First-principles data

Task: estimate the DFT (PBEsol) result for orthorhombic iridium copper sulfide IrCuS4 (space group Cmmm).
Answer: volume per atom 17.3 Å3/atom

Q: What does hybrid DFT (HSE06) give for cubic indium nitride InN (space group F-43m) (at 10 GPa)?
A: The volume per atom is 14.6 Å3/atom.
Experimentally, InN (P63mc) at ambient pressure has a volume of 15.39 Å³/atom (diffraction).

Task: estimate the r2SCAN+rVV10 with HSE06 band edges result for N on S's site in BaTeS3 (space group Pnma) (site 8d at 0.12 0.51 0.84).
Answer: E(2+/3+) - E_VBM 0.13 eV, E_CBM - E(2+/3+) 2.55 eV, acceptor ionization energy (1-/0) 1.08 eV and E_CBM - E(1-/0) 1.60 eV

Q: What does DFT (PBEsol) give for a neutral vacant S site (VS) (site 5 of 6) in rhombohedral Cd5Zn3S6Te2 (space group R3m) (48-atom cell) (remark: doubtful)?
A: The M_tot per cell is 0.222 μ_B and the largest atomic spin magnetic moment is 0.016 μ_B.

Q: What does PET-OMat-S (machine-learned potential) give for cubic Zr-Co-Ni-Zn compound ZrCoNiZn (space group F-43m) (-0.5% uniaxial strain along [111])?
A: The volume per atom is 14.0 Å3/atom.

Q: What does r2SCAN+rVV10 give for SrAg2SnSe2S2 (space group C2)?
A: The electron effective mass for density of states calculations is 0.28 m₀, the effective density of states in the conduction band at 300 K is 3.8e+18 cm⁻³, the energy offset of the second conduction band from the first is 1.34 eV, the mh* is 0.41 m₀, the DOS effective mass m*_DOS (holes) is 0.45 m₀ and the valence-band effective DOS at 300 K is 7.5e+18 cm⁻³.

Task: estimate the r2SCAN+U result for CaNi3(CO3)4 (space group R32) (at 300 K).
Answer: third- to second-order force ratio F3/F2 in percent at classical thermal displacements 13

Task: estimate the DFT (r2SCAN) result for tetragonal yttrium molybdenum nitride YMoN2 (space group P4/mmm).
Answer: net magnetic moment μ 0.00 μB per atom

Q: What does r2SCAN+U, corrected for spin-orbit coupling give for schafarzikite (FeSb2O4)?
A: The E_f is -1.50 eV/atom.

Task: estimate the DFT (r2SCAN) result for rhombohedral W-Mo compound W7Mo (space group R-3m).
Answer: G 158 GPa and elastic modulus 406 GPa

Q: What does DFT (r2SCAN) give for tetragonal Mn-Fe-Al compound MnFeAl (space group I4mm)?
A: The net magnetic moment μ is 1.93 μB per atom.

Task: estimate the hybrid DFT (HSE06) result for monoclinic CuN4O10 (space group P2_1/m).
Answer: computed band gap 3.41 eV

Q: What does hybrid DFT (HSE06) give for the In–Ba complex (InHf–BaHf) in m-HfO2?
A: The net magnetic moment of the defect with charge -3 is 0 μ_B.

Q: What does r2SCAN shifted to the HSE06 gap+SOC give for monoclinic Pb2BrF3 (space group C2/m)?
A: The refractive index in the long-wavelength limit is 2.03, the high-frequency dielectric constant is 4.12, the n(589 nm) is 2.10, the zero-frequency electronic birefringence Δn(0) is 0.095, the birefringence at 589 nm is 0.113 and the νd is 19.

Q: What does DFT (r2SCAN) give for orthorhombic terbium platinum silicide TbPt2Si (space group Pnma)?
A: The ⟨V_Bader⟩(Tb) is 15.3 Å³, the ⟨V_Bader⟩(Pt) is 21.5 Å³ and the ⟨V_Bader⟩(Si) is 11.7 Å³.

Task: estimate the PET-OMat-S (machine-learned potential) result for orthorhombic Cu2SiS2Te (space group Imm2) (at 12 GPa).
Answer: volume per atom 18.0 Å3/atom